{"formula": "Ta₅Pt", "sg": "C2/m", "xc": "DFT-r2SCAN", "mean density of states in a window of roughly ±0.2 eV centred on E_F [states/eV per atom]": 0.608}
{"formula": "InGaAs₂ (100) [P4̄m2] [zincblende (110)]/InGaP₂ (112) [P4̄m2] [zincblende (110)] interface, fit 4", "xc": "r2SCAN+rVV10", "work of separation W_sep [J m-2]": 1.69, "smallest atom-to-atom distance between the two slabs [angstrom]": 2.36, "interface dipole [eV]": 0.09}
{"formula": "WHfTaC3", "sg": "Imm2", "xc": "PET-OMAD-S (machine-learned potential)", "lowest optical phonon frequency at Γ (imaginary shown as negative) [cm-1]": 62.50}
{"formula": "La₂Ir₄GeAs₃", "sg": "P4̄m2", "xc": "DFT-r2SCAN", "DOS at the Fermi level [per eV per atom]": 0.52}
{"formula": "ZnIn₂CrCl₆", "sg": "Cm", "xc": "r2SCAN+U+rVV10", "total magnetic moment per atom [Bohr magnetons per atom]": 0.00}
{"formula": "YTiCo₁₁", "sg": "Imm2", "experimental value": "YTiCo11 (alloy, I4/mmm): saturation moment per atom = 1.208 μB (low-temperature magnetisation)", "xc": "DFT-r2SCAN", "total magnetic moment per atom [Bohr magnetons per atom]": 1.34}
{"formula": "Hf₄ZnN₂", "sg": "P6₃/mmc", "xc": "DFT-r2SCAN", "total magnetic moment per atom [Bohr magnetons per atom]": 0.00}
{"formula": "4H-silicon carbide", "case": "carbon interstitial", "xc": "DFT-HSE06", "free-to-bound emission linewidth at room temperature (electron capture in charge state +1) [eV]": 0.56}
{"formula": "CuGaS₂ (110) [I4̄2d]/Rb₂CaH₄ (001) [I4/mmm] junction", "xc": "r2SCAN+rVV10 with HSE06 band edges", "valence band discontinuity ΔE_v (positive if higher in CuGaS₂) [eV]": 0.20, "conduction band discontinuity ΔE_c (positive if higher in CuGaS₂) [eV]": -2.05}
{"formula": "AgScSi₂O₆", "sg": "C2/c", "case": "at T = 300 K", "xc": "DFT-r2SCAN", "lattice thermal conductivity [W m⁻¹ K⁻¹]": 3.1, "isotopically pure lattice thermal conductivity [W m⁻¹ K⁻¹]": 3.2, "lattice thermal conductivity including grain-boundary scattering (100 nm grains) [W m⁻¹ K⁻¹]": 2.8, "lattice thermal diffusivity α_L [mm²/s]": 1.3, "isochoric heat capacity Cv [MJ/(m³ K)]": 2.42, "heat-capacity-weighted relative anharmonic linewidth (% of phonon frequency)": 2.2}
{"formula": "TbOsGa3", "sg": "Pm-3m", "case": "(111) surface, ending in 3 Tb over 3 Ga", "xc": "DFT-r2SCAN", "work function [eV]": 2.68}
{"formula": "AlGeSb", "sg": "R-3m", "xc": "DFT-HSE06", "mean density of states in a window of roughly ±0.2 eV centred on E_F [states/eV per atom]": 0.049}